* tetragonal Ni$_{12}$AlP$_3$ (P4/mmm): HISS volume 10 Å³/atom
* orthorhombic NbIrGe (Pnma): DFT (r2SCAN) volume 16 Å³/atom; vs lab value: volume 15.52 Å³/atom (diffraction)
* InTi4S8 (F-43m): DFT (r2SCAN) volume 20 Å³/atom
* Cs2HAsO4·2H2O (P21/c): DFT (r2SCAN) volume 14 Å³/atom; vs lab value: volume 14.18 Å³/atom (100 K, diffraction)
* tetragonal MgVSi (P4/nmm), pressure: 4 GPa: PET-MAD-S 1.6 (machine-learned potential) volume 16 Å³/atom
* tetragonal MgMnIr$_2$ (P4/mmm): DFT (r2SCAN) volume 14 Å³/atom
* tetragonal BaRu$_6$O$_{12}$ (I4/m): DFT (r2SCAN) volume 12 Å³/atom
* Hf2Sn2S2Se5Te (P3m1), 4 + 4 superlattice: rev-vdW-DF2 volume 25 Å³/atom
* trigonal ordered K$_{0.5}$Na$_{0.5}$CuTe (P$\bar{3}$m1): DFT (r2SCAN) volume 26 Å³/atom
* monoclinic Ba$_3$In$_2$(AsO$_4$)$_4$ (P2$_1$/c): DFT (r2SCAN) volume 15 Å³/atom
* tetragonal La$_3$Au$_5$Si$_2$ (P4/mmm): DFT (r2SCAN) volume 24 Å³/atom
* orthorhombic Sr$_3$MgZn$_3$ (Cmcm): DFT (r2SCAN) volume 30 Å³/atom
* YInTiO5 (Pnma): DFT (r2SCAN) volume 12 Å³/atom
* NbSeI (F-43m): DFT (PBEsol) volume 25 Å³/atom; vs lab value: volume 26.11 Å³/atom (diffraction)
* orthorhombic ThOF$_2$ (Pmmn): SevenNet-l3i5 (machine-learned potential) volume 13 Å³/atom
* monoclinic LiTlMoF$_6$ (C2): r2SCAN+U volume 17 Å³/atom
* La3Cu3Bi4 (I-43d): r2SCAN+rVV10 volume 25 Å³/atom
* monoclinic ordered Zn$_{0.25}$Cd$_{0.75}$S$_{0.25}$Se$_{0.5}$Te$_{0.25}$ (Cm): HSE03 volume 28 Å³/atom
* orthorhombic Ca$_2$Rh$_2$Ge (Fdd2): DFT (r2SCAN) volume 21 Å³/atom
* tetragonal ordered Mg$_{0.75}$Zn$_{0.25}$O (I$\bar{4}$2m): SOGGA volume 12 Å³/atom
* trigonal TiNb$_2$Ta$_2$N$_5$ (P3m1): r2SCAN+SOC volume 11 Å³/atom
* rhombohedral Nb$_2$Cr$_3$Co (R$\bar{3}$m): MACE-MPA-0 (machine-learned potential) volume 14 Å³/atom
* atokite (Pd$_3$Sn): rSCAN volume 16 Å³/atom; vs lab value: volume 15.61 Å³/atom (diffraction)
* tetragonal Fe$_4$Pd$_4$Co$_5$ (I4/m): DFT (PBEsol) volume 12 Å³/atom